* GeO₂ doped to 10^15 cm⁻³ with aluminum, grown at 1050 °C in 10^0 bar of hydrogen with the anion chemical potential a fraction 1 of the way from the anion-poor to the anion-rich limit, and subsequently annealed at 1000 °C: r2SCAN (remark: hydrogen from H2 or its compound with the anion, whichever gives it the lower chemical potential) E_F(300 K) 0.275 eV, log10 of the solubility limit in cm⁻³ 20.54, solute supersaturation Δμ -2.42 eV
* ScAl₃N₄ (space group P3m1, no. 156): PBE0 calculated lowest direct band-gap energy E_dir 5.089 eV
* TaVH (space group Cm, no. 8): GGA-PBEsol a-axis lattice constant 4.602 angstrom, b-axis length 3.222 angstrom, lattice parameter c 4.481 angstrom, density ρ 11.64 g/cm^3, mean NN distance 1.829 angstrom, β angle of the conventional unit cell 90.19 degrees
* CrB-type vanadium monoboride: GGA-PBEsol electron-phonon resistivity at 300 K 9 μΩ cm; vs measured: resistivity 35 μΩ cm (CrB type)
* ScPd₂Be₂Al (space group Cmmm, no. 65): linear response in r2SCAN r2SCAN electron-phonon coupling strength 0.67
* lithium potassium sulphate (KLiSO₄) (space group P6₃, no. 173): GGA-PBE formation energy -1.9 eV atom⁻¹
* TaO₂(ClO₂) (space group P2₁, no. 4): r²SCAN formation energy -1.6 eV atom⁻¹
* Rb₄BiBr₃ (space group P2₁/m, no. 11): HSE06+D3 cell volume per atom 40 Å³/atom
* BiWO₄Cl (space group P4/nmm, no. 129), (001) slab: HSE06, with the vacuum from r2SCAN+rVV10 surface ionization potential from the HSE06 hybrid functional 9.22 eV, depth of the HSE06 conduction band edge below the vacuum level at the most stable surface 7.11 eV
* rubidium triiodide (RbI₃) (space group C2/m, no. 12): rev-vdW-DF2 formation energy -0.7 eV atom⁻¹; vs measured: RbI3 (Pnma): formation enthalpy -346.4 kJ/mol (298.15 K, National Bureau of Standards evaluation of solid-state cell and decomposition-pressure data)
* NaAlTe₂ (space group Pna2₁, no. 33): r²SCAN cell volume per atom 34 Å³/atom
* Pb₄Te₃Se (space group Pm3̄m, no. 221): GFN1-xTB (tight binding) incompressibility 95 GPa
* LiLuPd₂ (space group Fm3̄m, no. 225): r²SCAN cell volume per atom 17 Å³/atom
* Eu₃S₂F₄ (space group I4/mmm, no. 139): r²SCAN density ρ 6.43 g/cm^3, E_coh per atom 5.18 eV atom⁻¹
* GaZr2AsTe2 (space group P-4m2): r²SCAN calculated E_g 0.0 eV
* TiFe₃P (space group P4/nmm, no. 129): r2SCAN+rVV10 cell volume per atom 13 Å³/atom
* Heusler ScPd₂Sn: r²SCAN density ρ 8.94 g/cm^3, decomposition energy (negative if stable) -36 meV/atom, E_coh per atom 4.76 eV atom⁻¹, D(E_F) 0.42 per eV per atom
* body-centered tetragonal indium, under biaxial strain of +0.5% in the (001) plane: PET-OMAD-S (machine-learned potential) cell volume per atom 26 Å³/atom; vs measured: unstrained In (I4/mmm): volume 26.02 Å³/atom (diffraction)
* NaMgIrH₆ (space group F4̄3m, no. 216): r²SCAN formation energy -0.4 eV atom⁻¹
* 3C-gallium(III) phosphide, 0.5 GPa: MACE-MPA-0 (machine-learned potential) cell volume per atom 21 Å³/atom; vs measured: GaP (F-43m) at ambient pressure: volume 20.24 Å³/atom (diffraction)
* cubic lithium sulphide, +1.5% shear deformation between [110] and [001]: GGA-PBE (remark: without LO-TO splitting) top zone-centre optical mode 376 1/cm; vs measured: unstrained Li2S (Fm-3m): highest zone-centre phonon 373 cm⁻¹ (powder, Raman spectroscopy)
* ThNBr (space group P4/nmm): rev-vdW-DF2 magnetization M 0.0 μB/atom
* lead fluoride sulfate (Pb₂(SO₄)F₂) (space group C2/c, no. 15): r2SCAN+rVV10 density ρ 7.11 g/cm^3, decomposition energy (negative if stable) -2 meV/atom, E_coh per atom 4.45 eV atom⁻¹; vs measured: density 6.96 g/cm³ (grandreefite, single crystal, calculated from X-ray cell)
* Al2SbP (space group P-4m2): GGA-PBEsol calculated E_g 0.5 eV